Simulation summary

| Formula | Symmetry | Case | observed | Functional | Remark | V/N [Å³ per atom] |
|---|---|---|---|---|---|---|
| Pb2 Pd1 | I4/mcm, #140 | - | volume 22.95 Å³/atom (diffraction) | DFT (r2SCAN) | - | 23.6 |
| K1 N2 V1 | Fd-3m, #227 | - | - | PET-MAD-S 1.6 (machine-learned potential) | - | 17.3 |
| B33 HfPt | - | - | HfPt (Pm-3m): volume 16.85 Å³/atom (diffraction) | DFT (r2SCAN) | - | 18.6 |
| In3 Ni12 Ta1 | P4/mmm, #123 | - | - | DFT (r2SCAN) | - | 12.4 |
| Ba8 H1 Mg4 Sr1 | I4/m, #87 | - | - | DFT (r2SCAN) | - | 45.2 |
| Cs3 Ni2 O4 Rb1 | Amm2, #38 | - | - | DFT-PBEsol | - | 24.6 |
| Ba2 La1 O6 Ru1 | R-3, #148 | ε_[0001] = +3%, uniaxial | unstrained Ba2 La1 O6 Ru1 (P-1): volume 15.59 Å³/atom (diffraction) | DFT-PBEsol | - | 15.5 |
| Ga1 P1 Si1 | R3m, #160 | - | - | BLYP | - | 21.7 |
| Pb3 S1 Se2 | C2/c, #15 | - | - | PET-OMAD-S (machine-learned potential) | - | 27.5 |
| Al4 Co1 Ru3 | I4/mmm, #139 | under biaxial strain of +1.5% in the (110) plane | - | DFT-PBEsol | - | 13.0 |
| BaAu2SnS4 | C2221 | - | - | r2SCAN+rVV10 | - | 25.2 |
| MnO (manganous oxide) | I-4m2, #119 | - | MnO (Fm-3m): volume 10.98 Å³/atom (diffraction) | DFT (r2SCAN) | - | 12.8 |
| Ba4 Ni1 Zn1 | P4/mmm, #123 | - | - | PET-OMat-S (machine-learned potential) | - | 40.7 |
| Al6 As2 P3 Sb1 | P3m1, #156 | - | - | PET-MAD-S 1.6 (machine-learned potential) | - | 22.7 |
| Ga1 Mn3 | P63/mmc, #194 | - | - | DFT-PBEsol | not the ground state | 11.4 |
| Mg3 O4 Zn1 | R-3m, #166 | - | - | rigid-ion Morse (force field) | - | 9.4 |
| Ga4 Ir1 Zn1 | I4/mcm, #140 | - | - | DFT (r2SCAN) | - | 16.4 |
| Hg4 S1 Se3 | P-43m, #215 | - | - | DFT-PBEsol | - | 28.1 |
| Au1 In1 S2 | I-42d, #122 | - | - | DFT (r2SCAN) | - | 24.2 |
| Cd4 Se1 Te5 Zn2 | P3m1, #156 | under biaxial strain of -1.5% in the (0001) plane | - | hybrid DFT (HSE06) | - | 31.5 |
| MoSe1.778S0.222 | P63/mmc | random alloy | - | r2SCAN+rVV10 | - | 20.4 |
| Cl6 Pd1 Sr1 | R-3m, #166 | - | - | HSE06+D3 | doubtful: it relaxed to a cell whose proportions differ from the given one's by over 8% | 27.3 |
| Ag1 Ba2 In3 Zn4 | P-4m2, #115 | - | - | DFT (r2SCAN) | - | 25.0 |
| Ge1 Ni6 Ru2 Si3 | Pm, #6 | under biaxial strain of +0.5% in the (100) plane | - | PET-MAD-S 1.6 (machine-learned potential) | - | 11.7 |
| In3 N2 P1 | P3m1, #156 | ε_[11-20] = +2%, uniaxial | - | r2SCAN+D4 | - | 18.5 |
| V6O13 (hexavanadium tridecaoxide) | Cm, #8 | - | V6O13 (Pc): volume 11.54 Å³/atom (95 K, diffraction) | r2SCAN+U | - | 11.5 |
| NiWAs2 | P63/mmc | - | - | PET-OMat-S (machine-learned potential) | - | 15.6 |
| Ca2 Cu5 Zn5 | Pmmm, #47 | - | - | DFT (r2SCAN) | - | 15.8 |
| CuCr2O6 | P42/mnm | - | - | r2SCAN+U+rVV10 | - | 9.4 |
| Ag7 Ni1 | Fm-3m, #225 | - | - | DFT (LDA) | - | 15.3 |
| Ba1 Cu3 Sb2 | C2/m, #12 | - | - | DFT (r2SCAN) | - | 22.4 |
| Al1 As1 In1 P1 | Cm, #8 | - | - | MACE-MPA-0 (machine-learned potential) | - | 24.8 |